r2SCAN predicts that CeRh2Ge2 (I4/mmm, no. 139) has a Ge 4s orbital occupancy per atom of 1.3, an E_F-referenced center of mass of the occupied Ge 4s partial DOS of -9.52 eV, a Ge 4p orbital occupancy per atom of 2.7 and an E_F-referenced center of mass of the occupied Ge 4p partial DOS of -3.75 eV. r²SCAN+rVV10 predicts that KGeAs (P63mc, no. 186) has a main component V_zz of the EFG tensor at K of -1.86 ×10²¹ V/m², an EFG asymmetry (K) of 0.00, a magnitude of C_Q(K) of 2.71 MHz, a highest-frequency K NQR line of 1.35 MHz, a main component V_zz of the EFG tensor at Ge of -10.2 ×10²¹ V/m² and an EFG asymmetry (Ge) of 0.00. MGGAC gives Na2SiN2 (C2/m, no. 12) an electron effective mass of 0.31 m₀. r2SCAN gives non-crystalline IrTiZr (atomic ratio Ir:Ti:Zr = 39:33:28) (remark: a learned potential made the glass; this method failed its lab check) a thermal conductivity (electronic + lattice) at 300 K of 4.29 W/(m·K), an electronic part of the thermal conductivity (κ_el) at 300 K of 3.82 W/(m·K) and a vibrational thermal conductivity κ_vib (300 K) of 0.47 W/(m·K). r2SCAN gives Sr2Ca6Pd (Fm-3m, no. 225) an interband ε_2 at 3 eV of 2.4 and an interband ε_2 at 5 eV of 2.2. optB86b-vdW predicts that Zr2Co (I4/mcm, no. 140) has a density of states N(E) averaged over approximately E_F ± 0.2 eV of 1.156 states/eV per atom. r²SCAN with HSE06 band edges predicts that an O self-interstitial (O_i) in Bi2PdZrO6 (C2, no. 5) (remark: further charges may be stable) has a ZPL position for electron capture by a center of charge -1 of 1.95 eV, a structural relaxation energy after a defect of charge -1 captures an electron of 0.75 eV, an average phonon energy ⟨ħω⟩ for electron trapping at a defect of charge -1 of 42 meV, a lower bound to the Huang-Rhys S factor for electron capture at a centre in charge state -1 of 17.7, a classical electron capture barrier for charge state -1 of 0.48 eV and an E_em (radiative e⁻ capture, initial charge -1) of 1.20 eV. r²SCAN+rVV10 predicts that MgCd7Te8 (F-43m) has a bulk modulus B_0 of 42 GPa. r2SCAN predicts that Pd3Au2Zn2 (R-3m, no. 166) has a formation energy of -0.32 eV per atom. r2SCAN gives LaCo2GeB (I4mm, no. 107) a formation energy of -0.42 eV per atom. r²SCAN+rVV10 predicts that ReAlGe (I4mm) has a density of 11.20 g/cm³, a decomposition energy (negative if stable) of -42 meV per atom and an atomisation energy per atom of 5.54 eV per atom. HSE06 + SOC gives YAgSi (P-62m, no. 189) an intrinsic Seebeck coefficient along the a axis at 300 K of -6 uV/K, an intrinsic Seebeck coefficient along the a axis at 600 K of 1 uV/K, an intrinsic Seebeck coefficient along the a axis at 900 K of 14 uV/K, an undoped c-axis Seebeck coefficient at 300 K of -30 uV/K, an undoped c-axis Seebeck coefficient at 600 K of -34 uV/K and an undoped c-axis Seebeck coefficient at 900 K of -30 uV/K. r²SCAN+rVV10 predicts that K2S5 (P212121, no. 19) has a G of 9.4 GPa, an E of 23.9 GPa, a Poisson coefficient of 0.28, a density of 2.23 g/cm³, a bulk modulus under hydrostatic loading of 17.9 GPa and a universal anisotropy of 0.10. In experiments on it, the density is 2.128 g/cm³. r²SCAN+rVV10 with HSE06 band edges predicts that C2/m CuAl(001) on P-6m2 InSe(0001) (remark: this method failed a lab check: a barrier's change between two metals on one substrate) has an n-type Schottky barrier height of -0.195 eV and a p-type Schottky barrier height of 1.30 eV. r2SCAN gives PrBS3 (Pna21, no. 33) (remark: signs depend on the cell's orientation) an electro-optical coefficient r42 of -4.72 pm/V, an electro-optical coefficient r23 of -3.71 pm/V, an electro-optical coefficient r33 of 2.79 pm/V, an electro-optical coefficient r51 of -0.21 pm/V and an electro-optical coefficient r13 of -0.09 pm/V. r2SCAN predicts that InNbO4 (Pnc2, no. 30) has a ferroelectric switching barrier (upper bound) of 54.7 meV per atom, an upper bound on the polar well depth of 54.7 meV per atom and an energy of the nonpolar reference structure relative to the polar phase of 54.7 meV per atom. r²SCAN+rVV10 with HSE06 band edges gives substitutional P on the Se site (PSe) in As2Se3 (P-1, no. 2) (2i site at (0.23, 0.38, 0.24), under the growth conditions most favorable for the defect) a formation energy in the +1 charge state with the Fermi level at the valence band maximum of 0.74 eV, a formation energy in the 0 charge state with the Fermi level at the valence band maximum of 1.19 eV and a formation energy in the -1 charge state with the Fermi level at the valence band maximum of 2.04 eV. r2SCAN predicts that BaVO2(AsO4) (P21/c, no. 14) (remark: without LO-TO splitting) has a highest Γ-point phonon frequency of 973 1/cm. HSE06 predicts that ordered Sn0.3Si0.7 (Imm2, no. 44) has a formation energy of 0.14 eV per atom. PBEsol gives In2BP3 (I-4m2) (-1.5% uniaxial strain along [001]) a lowest zone-center optical phonon frequency (negative if imaginary) of 50.49 1/cm, an orientation-averaged phonon thermal conductivity at 300 K of 11.15 W/(m·K), a phonon thermal conductivity perpendicular to the c-axis at 300 K of 12.63 W/(m·K) and a direction-averaged lattice contribution to the thermal conductivity at 300 K with every element isotopically pure of 11.20 W/(m·K). r²SCAN+rVV10 predicts that Y5Sb3 (P63/mcm, no. 193) has a density of states at the Fermi level of 0.61 per eV per atom. r2SCAN gives substitutional S on the Br site (SBr) (2-fold site) in TlPbBr3 (Cmcm, no. 63) (1 of 18 replaced) a calculated widest band gap in the vicinity of the Fermi level of 2.021 eV and a calculated HOMO-LUMO gap of 0.506 eV. r²SCAN+rVV10 predicts that InSe (Pnnm, no. 58) (absolute temperature 300 K) has a lattice thermal conductivity along the a axis of 2.5 W/(m·K), a lattice thermal conductivity along the b axis of 4.3 W/(m·K) and a c-axis lattice thermal conductivity of 5.0 W/(m·K). When InSe (R3m) is measured, the thermal conductivity is 8.5 W/(m K) (in the basal plane, 295 K, beam-offset time-domain thermoreflectance). When InSe (γ, R3m) is measured, the thermal conductivity is 0.76 W/(m K) (along c). HSE06 predicts that ordered PbHf0.5Zr0.5O3 (R3, no. 146) has a calculated smallest direct band-gap energy E_g,dir of 4.10 eV. r2SCAN predicts that K2Cu3(SeO3)4 (P-1, no. 2) has a VB1–VB2 splitting in the spin channel of the VBM of 0.32 eV. r²SCAN with HSE06 band edges gives Rb on the Dy site (RbDy) in RbDyO2 (R-3m, no. 166) (remark: further charges may be stable) a ZPL position for electron capture by a center of charge -1 of 3.41 eV, a structural relaxation energy after a defect of charge -1 captures an electron of 1.01 eV, an average phonon energy ⟨ħω⟩ for electron trapping at a defect of charge -1 of 35 meV, a lower bound to the Huang-Rhys S factor for electron capture at a centre in charge state -1 of 28.8, a classical electron capture barrier for charge state -1 of 1.42 eV and an E_em (radiative e⁻ capture, initial charge -1) of 2.40 eV. PBEsol gives chalcopyrite CuAlTe2 (remark: doubtful) a static relative permittivity of 11.6. r2SCAN predicts that LaOS (I4/mmm, no. 139) has an in-plane (ab) hole effective mass of 1.0 m₀ and a c-axis hole effective mass of 1.1 m₀. LDA gives a neutral Co vacancy (next to 12 Co) in TiCo7 (Fm-3m) (32-atom cell) a density of states N(E) averaged over approximately E_F ± 0.4 eV of 1.396 states/eV per atom, an electron spin polarization in an energy window around E_F of -39.91 %, a net spin magnetisation per cell of 33.63 Bohr magnetons and a largest atomic spin magnetic moment of 1.509 Bohr magnetons. r2SCAN gives Ni6Ge3Sb (Pmc21) a bulk modulus B_0 of 162 GPa. r2SCAN gives Ag5GaAl2 (Immm) a partial DOS of Ag 4d states at E_F per eV and Ag atom of 0.048, a partial DOS of Ga 4s states at E_F per eV and Ga atom of 0.17, a partial DOS of Ga 4p states at E_F per eV and Ga atom of 0.23 and a partial DOS of Al 3p states at E_F per eV and Al atom of 0.36. SOGGA gives PtCu3 (R-3m, no. 166) an average volume per atom of 12.4 Å3/atom.